DFT (LDA) predicts that the Ru_Rh defect (next to 12 Rh) in Rh₇Y in Fm3̄m, cubic (1 in every 28 substituted) (remark: doubtful: it includes the strain energy of another functional's geometry) has a substitution energy E_sub of 0.04 eV.
DFT-r2SCAN gives Ag₃C₆K₂N₆Na in P3̄1m, trigonal a single-crystal elastic constant C11 of 20.8 GPa, a single-crystal elastic constant C12 of 9.3 GPa, a single-crystal elastic constant C13 of 20.9 GPa, a single-crystal elastic constant C33 of 76.3 GPa, a single-crystal elastic constant C44 of 6.5 GPa and a single-crystal elastic constant C15 of 2.7 GPa.
DFT (LDA) gives SbB3As4 in P-4m2 an electronic DOS in a window of about ±0.2 eV centered on the Fermi energy of 0.224 states/eV per atom.
DFT-r2SCAN predicts that antimony-121 Mössbauer spectra of CoSb₅Zr₁₀ in I422, tetragonal has an average isomer shift relative to InSb of 2.28 mm/s.
r²SCAN+rVV10 predicts that Cs3Sc3NpSe8 in R-3m has an in-plane (ab) hole effective mass of 2.6 m₀ and a c-axis hole effective mass of 36 m₀.
r²SCAN+rVV10 with HSE06 band edges predicts that the V_Te defect in S₂Sr₃Te in Immm, orthorhombic (remark: further charges may be stable) has an ε(2+/+) − Ev of 0.99 eV, an Ec − ε(2+/+) of 1.66 eV, an ε(+/0) − Ev of 2.17 eV and an Ec − ε(+/0) of 0.47 eV.
DFT-r2SCAN gives MgNiSn₃ in Cmmm, orthorhombic a Fermi-level DOS including spin-orbit effects of 0.32 per eV per atom.
r²SCAN+rVV10 with HSE06 band edges gives the V_Mo defect in 2H-MoS₂ (remark: The perfect crystal gains by a distortion that a defect or a carrier set off in another calculation, so it is probably unstable at 0 K, and these numbers are for the undistorted form) a number of unpaired electrons in the -1 charge state of 1, a number of unpaired electrons in the -2 charge state of 2 and a number of unpaired electrons in the -3 charge state of 1.
DFT-r2SCAN predicts that PdPt₂Sc in P4/mmm, tetragonal has a heat of formation of -1.04 eV per atom.
DFT-r2SCAN gives La3Cu2In4 in C2/m an indium 5s occupation number per atom of 1.1, an occupied In 5s band centre relative to EF of -5.80 eV, an indium 5p occupation number per atom of 2.2 and an occupied In 5p band centre relative to EF of -2.08 eV.
r²SCAN with spin–orbit coupling gives Rb3MnIn3Br8 in R-3m an E_MAE of -0.0060 meV per magnetic atom and a μ₀M_spin of 0.10 T.
DFT-r2SCAN predicts that AgF₄In in P2₁/c, monoclinic has a single-crystal elastic constant C46 of -8.3 GPa.
DFT-r2SCAN gives La₃Y₇ in C2/m, monoclinic a single-crystal elastic constant C11 of 70.0 GPa, a single-crystal elastic constant C12 of 21.0 GPa, a single-crystal elastic constant C13 of 12.0 GPa, a single-crystal elastic constant C22 of 69.3 GPa, a single-crystal elastic constant C23 of 9.0 GPa and a single-crystal elastic constant C33 of 68.0 GPa.
r²SCAN+rVV10 gives Al₂BrClSe₂ in Cm, monoclinic a convex hull distance ΔE_hull of 9 meV per atom, an atomization energy per atom of 3.86 eV per atom and a density of 3.34 g cm⁻³.
DFT-r2SCAN gives Ti3TaPd2 in P4/mmm a d ln μ/d ln V of the magnetic moment μ of 2.44 and a bulk modulus of elasticity of 159 GPa.
DFT-r2SCAN predicts that F₄Na₂Sn in C2/c, monoclinic has a tin 5s occupation number per atom of 1.6, a mean energy of the filled tin 5s states measured from the valence band edge of -3.21 eV, a tin 5p occupation number per atom of 1.0, a mean energy of the filled tin 5p states measured from the valence band edge of -2.93 eV, a fluorine 2p occupation number per atom of 5.7 and a mean energy of the filled fluorine 2p states measured from the valence band edge of -3.47 eV.
DFT-r2SCAN gives CaLaPt in P4/mmm, tetragonal a La NQCC (absolute value) of 35.3 MHz and a highest-frequency La NQR line of 7.57 MHz.
DFT-r2SCAN predicts that CuNiSb₂ in P3̄m1, trigonal has an electron–phonon coupling constant λ of 0.31, a percentage of the electron-phonon coupling constant λ from the three lowest branches of 41 %, a SC transition temperature (Tc) of 0.00 K, an anisotropic Tc of 0.00 K, a γ (with electron-phonon mass enhancement) of 4.3 mJ/(K² mol of formula units) and a D(EF) including both spins of 0.35 per eV per atom.
r²SCAN+rVV10 predicts that K6Si2OS6 in P21/c has a hole mass along the b-axis of 6.8 m₀, a hole effective mass along a direction 12° from [101̄] of 7.3 m₀ and a hole effective mass along a direction 10° from [101] of 14 m₀.
r²SCAN+rVV10 gives the Te_S defect (site 1 of 2) in Cd₅S₃Se₂ in Cm, monoclinic (1 in every 9 substituted) a substitution energy E_sub of 0.80 eV.
DFT-r2SCAN gives MnSn₂ in I4/mcm, tetragonal (remark: doubtful) a volume per atom of 21.5 Å^3/atom. In the lab, it shows a volume of 19.94 Å³/atom (157 K, diffraction).
DFT-r2SCAN gives K2Cu2NpS4 in C2/m a heat of formation of -1.34 eV per atom.
PET-OMAD-S (machine-learned potential) predicts that Cs2AgAs in Cmcm has a softest optical mode frequency at q = 0 (negative if unstable) of 41.53 1/cm.
DFT-r2SCAN gives Mo₂P in Pnnm, orthorhombic a volume per atom of 14.4 Å^3/atom.
DFT-r2SCAN gives AgCNiSc₂ in P4/mmm, tetragonal a volume per atom of 15.4 Å^3/atom.
DFT-r2SCAN predicts that rock salt HoN has an rms vibrational amplitude of holmium along a single axis at T = 298 K of 0.058 Å and an rms vibrational amplitude of nitrogen along a single axis at T = 298 K of 0.068 Å.
perturbation theory (r²SCAN) gives AgLuMgTe₃ in R3m, rhombohedral an electronic dielectric constant supplied to AMSET of 8.3.
r²SCAN+rVV10 gives FrNa₂NbS₄ in I4̄2m, tetragonal an electron DOS effective mass of 1.1 m₀, an effective DOS Nc (T = 300 K) of 3e+19 cm^-3, a splitting between the lowest and second-lowest conduction bands of 0.21 eV, a hole effective mass of 2.0 m₀, a valence band DOS mass of 3.8 m₀ and a VB effective density of states at 300 K of 1.8e+20 cm^-3.
DFT (LDA) predicts that AsCdP₃Si₂Zn in P1, triclinic has a directionally averaged hole effective mass (harmonic mean) of 0.269 m₀ and a ΔH_mix relative to Zn₂Si₂P₃As (C2) and Cd₂Si₂P₃As (C2) of 10.23 meV per atom.
DFT-r2SCAN gives CuNb₃O₈ in P2₁/c, monoclinic (remark: without LO-TO splitting) a highest optical phonon frequency at Γ of 852 1/cm.
DFT-r2SCAN predicts that Ag4CuAl5 in P4/mmm has a volume per atom of 15.8 Å^3/atom.
DFT-r2SCAN predicts that HfZrAg4 in P4/mmm (remark: elastically unstable) has a density of 10.4 g cm⁻³.